First-principles data

| Formula | Space group | Case | Functional | Remark | Result | observed |
|---|---|---|---|---|---|---|
| ordered SrSiAs0.5P1.5 | C2 | - | hybrid DFT (HSE06) | - | calculated bandgap 1.9 eV | - |
| K2PtC2 | P-3m1 | for T = 600 K | DFT (r2SCAN) | - | size of cubic forces relative to harmonic forces in per cent for classical thermal motion 24; 4ph percentage of the scattering rate of heat-carrying modes 33; coherence contribution to lattice thermal conductivity in percent 5 | - |
| Mg2HgZn2Se5 | I-4m2 | electrons | r2SCAN with spin–orbit coupling | - | maximum S²σ/τ at 300 K 1.5 ×10¹⁰ W/(m K² s); maximum S²σ/τ at 600 K 4.1 ×10¹⁰ W/(m K² s); maximum S²σ/τ at 900 K 6.8 ×10¹⁰ W/(m K² s) | - |
| AuIn2SbTe2 | I-4m2 | in the AgIn2SbTe2 lattice | rev-vdW-DF2 | without LO-TO splitting | highest phonon wavenumber at q = 0 (without LO–TO splitting) 166 cm-1 | - |
| CuAu-ordered InGaP2 | P-4m2 | temperature: 300 | DFT (r2SCAN) | - | largest principal value of the r2SCAN BTE lattice thermal conductivity tensor at 300 K 62.58 W/(m K); isotropic average of the lattice thermal conductivity tensor at 300 K without isotopic disorder (phonon Boltzmann equation, r2SCAN meta-GGA) 61.43 W/(m K); 4ph scattering rate Γ_4ph normalised by the total rate for heat-carrying modes at 300 K (BTE with r2SCAN force constants) 25.0 %; r2SCAN BTE mean free path Λ_50 at 50% thermal conductivity accumulation at 300 K 493.6 nm; phononic thermal conductivity κ_ph parallel to the crystallographic a axis at 300 K from the BTE at the r2SCAN level 62.58 W/(m K); lattice contribution to the thermal conductivity along b at 300 K (Boltzmann transport, r2SCAN meta-GGA) 62.58 W/(m K) | - |
| Pt2Mo-type VNi2 | - | - | DFT (r2SCAN) | metallic, and in good metals electrons carry most of the heat | electronic thermal conductivity LσT at 300 K (Wiedemann–Franz) 51 W/(m K); K/G 2.49; longitudinal speed of sound 6.56 km s⁻¹; transverse wave speed c_T 3.36 km s⁻¹; average speed of sound 3.76 km s⁻¹; Debye temperature T_D 502 K; minimum phonon thermal conductivity 1.5 W/(m K) | - |
| MnSnTeO6 | P321 | for T = 600 K | r2SCAN+U | - | lattice thermal conductivity 3.8 W/(m K); lattice thermal conductivity without isotope scattering 3.8 W/(m K); κ_lat (grain size 100 nm) 2.7 W/(m K); lattice thermal diffusivity (D_lat) 1.2 mm²/s; C_V/V 3.16 MJ/(m³ K); anharmonic phonon line width in % of frequency (heat-capacity-weighted average) 2.5 | - |
| Sc3MoMn8 | P1 | - | DFT (r2SCAN) | - | C45 1.9 GPa; C46 -0.5 GPa; C56 2.9 GPa | - |
| Nb5C2 | C2/c | (001) facet, 13.6 Å slab | DFT-PBEsol | - | N(E) within ~0.2 eV of E_F 0.612 states/eV per atom | - |
| lutetium oxide iodide (LuOI) | P4/nmm | in the NpOI lattice | rVV10 | - | calculated bandgap 2.9 eV | - |
| monoclinic HfO2 | P21/c | Ba on Hf's site next to In on Hf's site | hybrid DFT (HSE06) | the host may rearrange around Ba_Hf–In_Hf(0); the host may rearrange around Ba_Hf(+1); a lower state of Ba_Hf(+1) may be missing | binding energy E_b (energy cost of separating the pair) for Ba_{Hf}[+] + In_{Hf}[-] → (Ba_{Hf}-In_{Hf})[0] 1.02 eV | - |
| caesium hexafluoroantimonate (CsSbF6) | R-3 | small hole polaron | DFT (r2SCAN) | - | energy gain of the trapped state over the delocalized state 1.59 eV; level position above the VBM 4.33 eV; distortion energy E_dist 2.74 eV | - |
| Cs2UI6 | Fm-3m | - | r2SCAN+U | - | electric field gradient V_zz at Cs 0.33 ×10²¹ V/m²; Cs-site field-gradient asymmetry parameter 0.00; absolute value of eQV_zz/h at the cesium nucleus 0.027 MHz; highest NQR transition frequency for Cs 0.006 MHz; electric field gradient V_zz at I 10.5 ×10²¹ V/m²; I-site field-gradient asymmetry parameter 0.12 | - |
| Sn2Sc2Te5 | P-3m1 | - | LAK | doubtful: it includes the strain energy of another functional's geometry | ΔE_f -0.7 eV per atom | - |
| K2RuOs3O12 | C2 | 189Os nuclear gamma resonance (NGR) spectrum | DFT (r2SCAN) | - | average isomer shift relative to a ¹⁸⁹Ir source -0.73 mm/s | - |
| yttrium trichloride (YCl3) | C2/m | - | DFT (r2SCAN) | - | r2SCAN band gap without spin-orbit coupling 5.05 eV | - |
| Tl2LuSc5Te10 | Pm | - | DFT (r2SCAN) | - | phononic thermal conductivity κ_ph parallel to the crystallographic a axis at 300 K from the BTE at the r2SCAN level 0.30 W/(m K); lattice contribution to the thermal conductivity along b at 300 K (Boltzmann transport, r2SCAN meta-GGA) 0.69 W/(m K); κ_ph ∥ c (300 K, BTE, r2SCAN) 0.23 W/(m K); r2SCAN BTE mean free path Λ_50 at 50% thermal conductivity accumulation at 300 K 2.1 nm; isotropic average of the lattice thermal conductivity tensor at 300 K without isotopic disorder (phonon Boltzmann equation, r2SCAN meta-GGA) 0.41 W/(m K); 4ph scattering rate Γ_4ph normalised by the total rate for heat-carrying modes at 300 K (BTE with r2SCAN force constants) 21.0 % | - |
| Y2AlSi2 | Immm | - | DFT (r2SCAN) | - | volume per atom 20 Å³/atom | volume = 20.17 Å³/atom (diffraction) |
| LaNi2Zn4 | P42/mnm | - | DFT (r2SCAN) | - | resistivity–mean free path product along the worst axis 17.1 ×10⁻¹⁶ Ω m² | - |
| BaMnO2Cl | Cmcm | - | r2SCAN+U | - | mean Bader atomic volume of barium 25.8 Å^3; mean Bader atomic volume of manganese 11.5 Å^3; mean Bader atomic volume of oxygen 15.8 Å^3; mean Bader atomic volume of chlorine 34.6 Å^3 | - |
| hcp osmium | - | - | AM05 | - | aggregate shear modulus 289 GPa; polycrystalline elastic modulus E 713 GPa; ν_iso 0.232; elastic stiffness coefficient c11 813 GPa; elastic stiffness coefficient c12 248 GPa; elastic stiffness coefficient c13 241 GPa | shear modulus = 275.2 GPa (single crystal, Hill average of measured single-crystal constants), Young's modulus = 675.2 GPa (single crystal, Hill average of measured single-crystal constants), Poisson's ratio = 0.25 (hexagonal, 293 K), C11 = 749.5 GPa (single crystal, 300 K), C12 = 229.9 GPa (single crystal, 300 K), C13 = 217.8 GPa (single crystal, 300 K) |
| YCrNpO6 | P-31c | - | r2SCAN+U | - | average Bader charge of Y 2.33 e; average Bader charge of Cr 1.88 e; average Bader charge of Np 2.80 e; average Bader charge of O -1.17 e | - |
| LiErO2 | P21/c | holes | hybrid DFT (HSE06) | - | thermopower S with 1e+18 carriers/cm³ at 900 K 840 uV/K; thermopower S with 1e+19 carriers/cm³ at 900 K 642 uV/K; thermopower S with 1e+20 carriers/cm³ at 900 K 444 uV/K; thermopower S with 1e+21 carriers/cm³ at 900 K 245 uV/K | - |
| ordered RuAsTe0.5Se0.5 | P-1 | in the Fe2As2TeSe lattice | r2SCAN+rVV10 | doubtful | hole eff. mass (directional harmonic avg.) 0.584 m_e | - |
| Sr2AlO3F | P4/nmm | electrons | r2SCAN with spin–orbit coupling | - | thermopower S with 1e+18 carriers/cm³ at 600 K -522 uV/K; thermopower S with 1e+19 carriers/cm³ at 600 K -326 uV/K; thermopower S with 1e+20 carriers/cm³ at 600 K -155 uV/K; thermopower S with 1e+21 carriers/cm³ at 600 K -48 uV/K | - |
| Hf2PtAl2 | P4/mbm | - | DFT (r2SCAN) | - | minimum platinum–aluminum bond distance d_min 2.48 Å; minimum hafnium–aluminum bond distance d_min 2.77 Å | - |
| RhPd14Sb | Amm2 | - | DFT (r2SCAN) | - | electric field gradient V_zz at Rh 2.06 ×10²¹ V/m²; Rh-site field-gradient asymmetry parameter 0.46; electric field gradient V_zz at Sb 2.85 ×10²¹ V/m²; Sb-site field-gradient asymmetry parameter 0.97; absolute value of eQV_zz/h at the antimony nucleus 37.4 MHz; highest NQR transition frequency for Sb 9.93 MHz | - |
| SrFe2C2 | I4/mmm | - | DFT (r2SCAN) | - | electric field gradient V_zz at Sr -8.56 ×10²¹ V/m²; Sr-site field-gradient asymmetry parameter 0.00; absolute value of eQV_zz/h at the strontium nucleus 63.1 MHz; highest NQR transition frequency for Sr 10.5 MHz; electric field gradient V_zz at Fe 5.25 ×10²¹ V/m²; Fe-site field-gradient asymmetry parameter 0.00 | - |
| amorphous germanium-tellurium-selenium (16 at.% Ge, 35 at.% Te and 49 at.% Se) | - | - | r2SCAN with HSE06's shift | a learned potential made the glass; this method failed a lab check: Tauc gap, between like materials | calculated Tauc gap 1.027 eV | - |
| Ca5MgGa6 | Immm | - | DFT (r2SCAN) | - | 400–700 nm absorption cross section per volume of a sphere in water in the small-particle limit 22 μm²/μm³; 700–1350 nm absorption cross section per volume of a sphere in water in the small-particle limit 3.8 μm²/μm³ | - |
| Hf2TiPd9 | P4/mmm | - | DFT (r2SCAN) | - | orbital-resolved DOS at E_F for Hf 5d (eV⁻¹ per Hf atom) 0.069; orbital-resolved DOS at E_F for Ti 3d (eV⁻¹ per Ti atom) 1.11; orbital-resolved DOS at E_F for Pd 4d (eV⁻¹ per Pd atom) 0.037 | - |
| FeCrTeO6 | P42nm | - | r2SCAN+U shifted to the HSE06 gap | - | refractive index perpendicular to the c axis at 589 nm 2.18; n_c(589 nm) 2.33 | - |